* MnNiGe (P-62m): r²SCAN occupation n_3d per Mn atom 5.6, EF-referenced center of mass of the occupied Mn 3d partial DOS -3.12 eV, occupation n_3d per Ni atom 8.9, EF-referenced center of mass of the occupied Ni 3d partial DOS -2.28 eV, occupation n_4s per Ge atom 1.5, EF-referenced center of mass of the occupied Ge 4s partial DOS -9.83 eV
* ZrSe0.333S2.667 (P2_1/m), random alloy: HSE calculated Eg 1.94 eV
* NaTlV2Cl8 (R-3): r2SCAN+U+rVV10 distance to the convex hull 94 meV/atom, crystallographic density Dx 3.19 g/cm^3, DFT+SOC formation energy -1.444 eV/atom
* SrCuIn (P21/m): r²SCAN R(450 nm) 49 %, R(550 nm) 49 %, R(633 nm) 57 %, R(650 nm) 57 %
* CoNi12Sb3 (P4/mmm): r²SCAN average volume per atom 12.1 Å³ per atom
* Ca6Mg2C (Fm-3m): GGA-PBEsol longitudinal sound speed in the polycrystalline material 4.854 km/s, polycrystalline shear wave velocity 2.647 km/s, Debye temperature from elastic wave velocities 279.2 K
* heidornite (Na2Ca3B5O8(SO4)2(OH)2Cl), temp. 300 K: r²SCAN wavenumber below which vibrational modes carry 50% of the heat current 53 cm^-1
* CaSc4Pd5 (P4/mmm): r²SCAN E_f -0.88 eV/atom
* Hg3CdCl8 (R-3m): r2SCAN+rVV10 density-of-states mass of conduction electrons 0.39 m₀, effective density of states in the conduction band at room temperature 6e+18 cm^-3, gap to the next-higher conduction band 0.55 eV, hole effective mass 2.2 m₀, density-of-states mass md* for holes 7.9 m₀, Nv at room temperature 5.5e+20 cm^-3
* HfFeIrZn (F-43m): LDA average volume per atom 13.9 Å³ per atom
* Hf3RhAu2Al3 (P-62m): r²SCAN shortest Au–Al bond length 2.60 Å, shortest Rh–Al bond length 2.60 Å, shortest Hf–Rh bond length 2.75 Å
* eta-Mn3N2, ferromagnetic (110) planes stacked antiferromagnetically: GGA-PBEsol calculated Eg 0.00 eV
* LiDyO2 (Pnma): r²SCAN average volume per atom 12.3 Å³ per atom [expt.: LiDyO2 (P21/c): volume = 13.18 Å³/atom (diffraction)]
* Pt8Ag14F (P2/m): r²SCAN B0 141 GPa
* Ag2ZrTe3 (C2/m): r²SCAN average volume per atom 28.6 Å³ per atom
* LaZrTaIr2 (I-4m2): r²SCAN resistivity–mean free path product along the worst axis 28.4 ×10⁻¹⁶ Ω m²
* BaMgPdZn (Cm): r²SCAN density of states N(E) averaged over approximately EF ± 0.4 eV 0.528 states/eV per atom
* Ba(OH)2·H2O (Pmc21): r2SCAN+rVV10 distance to the convex hull 0.0 meV/atom, E_coh 4.17 eV/atom, crystallographic density Dx 3.79 g/cm^3 [expt.: Ba(OH)2(H2O) (phase not stated): density = 3.743 g/cm³ (298 K)]
* YB2C2 (P4/mbm): r2SCAN + SOC (remark: The undoped crystal's own electrons and holes change the coefficient by 10 μV/K or more up to 10²¹ per cm³ at 300 K, up to 10²¹ at 600 K and up to 10²¹ at 900 K, and the second set's often at heavier doping and lower temperature too. Those values, of which some even have their sign reversed, hang on the overlap, and on giving electrons and holes the same relaxation time. r2SCAN can close a real gap. HSE06 gives these bands no gap) undoped Seebeck coefficient at room temperature -5 μV K⁻¹, undoped Seebeck coefficient at 600 K -10 μV K⁻¹, undoped Seebeck coefficient at 900 K -13 μV K⁻¹
* YBi2SbO8 (Cmmm): r²SCAN B0 154 GPa
* Bi6HfO8(PO4)2 (C2), Pb-for-Bi substitution (Pb_Bi), Wyckoff site 4c, atomic coordinates 0.01, 0, 0.35: r2SCAN with HSE06 band edges E(0/+) - E_VBM 0.71 eV, E_CBM - E(0/+) 3.40 eV, E(−/0) - E_VBM 0.84 eV, E_CBM - E(−/0) 3.27 eV
* Li2CaYPd2PbBi (P-4m2): HSE calculated Eg 0.09 eV
* Hf2IrGa (P21/m): r²SCAN average volume per atom 18.6 Å³ per atom
* MnPtF6 (R-3): r2SCAN+U highest lattice vibrational frequency 625 cm^-1, maximum ωLO(Γ) 625 cm^-1, first moment of the normalized phonon density of states 287 cm^-1, Debye temperature from the mean phonon frequency 551 K, widest phononic band gap 202 cm^-1, E_ZPE 53.5 meV/atom